| crystal | space group | system | functional | result | measured |
|---|---|---|---|---|---|
| La$_{9}$In$_{5}$S$_{21}$ | R3 | - | DFT (r2SCAN) | La 5d orbital occupancy per atom 1.7; La 4f orbital occupancy per atom 0.2; occupied La 4f band center relative to the valence band maximum -1.34 eV; In 5s orbital occupancy per atom 0.9; occupied In 5s band center relative to the valence band maximum -6.25 eV; In 5p orbital occupancy per atom 1.6 | - |
| C10H10K2O8S2 | P21/c | - | r2SCAN+rVV10 | elastic tensor component C$_{44}$ 7.2 GPa; elastic tensor component C$_{55}$ 11.4 GPa; elastic tensor component C$_{66}$ 8.1 GPa; elastic tensor component C$_{15}$ -13.1 GPa; elastic tensor component C$_{25}$ 0.7 GPa; elastic tensor component C$_{35}$ -4.7 GPa | - |
| C$_{6}$H$_{4}$S$_{4}$ | P2$_{1}$/c | under 1.5 GPa | PET-MAD-S 1.6+D3(BJ) (machine-learned potential) | lowest optical-branch frequency at the BZ center (negative for an imaginary mode) -32.11 cm-1 | - |
| HfNbONS$_{2}$ | P2$_{1}$ | - | HSE06, on the structure from r2SCAN+rVV10 | HSE06 electronic dielectric constant 8.73 | - |
| Y2ZnGeO6 | R3 | - | DFT (r2SCAN) | lowest optical-branch frequency at the BZ center (negative for an imaginary mode) 147.2 cm-1 | - |
| Fe$_{8}$As | I4/mmm | - | DFT (r2SCAN) | unscreened plasma energy of the conduction electrons 4.05 eV; unscreened plasma energy (minimum over polarisation directions) 3.67 eV; energy of the lowest-lying plasmon 18.20 eV; plasmonic quality factor −ε$_{1}$/ε$_{2}$ at 633 nm 0.19; percentage of solar radiation absorbed by an opaque slab 37 %; visible light transmission (VLT) through a 10 nm film 23 % | - |
| Zr$_{5}$GaSn$_{2}$ | I4/mcm | - | DFT (r2SCAN) | incompressibility 114 GPa | - |
| Ca2BN2H | Pnma | - | DFT (r2SCAN) | avg. on-site spring constant k of Ca 116 N/m; avg. on-site spring constant k of B 595 N/m; avg. on-site spring constant k of N 359 N/m; avg. on-site spring constant k of H 44 N/m | - |
| FrN$_{4}$ | P6/mmm | - | r2SCAN+rVV10 | calculated SOC-corrected band gap 0.00 eV | - |
| In2Te5 | I4/m | -1.5% biaxial strain in the (001) plane | HSE12s | lowest optical-branch frequency at the BZ center (negative for an imaginary mode) 45.83 cm-1 | - |
| La$_{2}$Au$_{3}$Al$_{4}$Sb | P$\bar{4}$m2 | - | DFT (r2SCAN) | ΔH$_{f}$ -0.75 eV atom⁻¹ | - |
| RuIrPdPt | P4mm | - | DFT (r2SCAN) | shortest Ru–Ir distance 2.61 Å; first-neighbor distance r(Pd–Pd) 2.72 Å; first-neighbor distance r(Pt–Pt) 2.72 Å | - |
| K2CuIn3Se6 | C2/c | on the r2SCAN+rVV10 structure | r2SCAN+rVV10 with independent particles and HSE06's gap, where absorption reaches 1 per μm | calculated optical band gap 1.88 eV | - |
| NpHICl | R3m | - | r2SCAN+rVV10 | effective mass of electrons 17.00 m_e | - |
| ZnFe2(AsO4)2(OH)2 | P21/c | (001) surface, ending in O over half a plane of Fe2O2 and AsO | r2SCAN+U | surface energy γ 0.63 J m-2 | - |
| Sr$_{2}$Co$_{2}$O$_{5}$ | Ima2 | - | DFT (PBEsol) | site-resolved spin magnetic moment of Co 1.92 μ_B; site-resolved spin magnetic moment of O 0.15 μ_B | ordered moment = 3.12 μB (for Co, give or take 0.13, the larger of two, on the octahedral site, at 10 K, by neutron diffraction, on a powder) |